Task: estimate the DFT-HSE06 result for SrS (Pm-3m) (at 1.5 GPa).
Answer: average volume per atom 24 Å3/atom
When SrS (Fm-3m) at ambient pressure is measured, the volume is 27.26 Å³/atom (diffraction).

Task: estimate the optB88-vdW result for Zr2Sc2O7 (C2/m, #12).
Answer: average volume per atom 15 Å3/atom

Q: What does DFT-r2SCAN give for Sn2ZnMgK4 (C2/m, #12)?
A: The average volume per atom is 37 Å3/atom.

Task: estimate the DFT-r2SCAN result for Ga2BaO4 (C2, #5).
Answer: average volume per atom 17 Å3/atom

Task: estimate the r2SCAN+rVV10 result for C11H14BCoF4 (Cc).
Answer: average volume per atom 9 Å3/atom

Q: What does DFT-r2SCAN give for Pd5Nb (Cmmm, #65)?
A: The average volume per atom is 15 Å3/atom.

Task: estimate the SevenNet-l3i5 (machine-learned potential) result for NiCo4Sc5 (P4/mmm, #123) (+1.6% uniaxial strain along [100]).
Answer: average volume per atom 15 Å3/atom

Task: estimate the r2SCAN+SOC result for SnNa2MgSe4 (I-4, #82).
Answer: average volume per atom 29 Å3/atom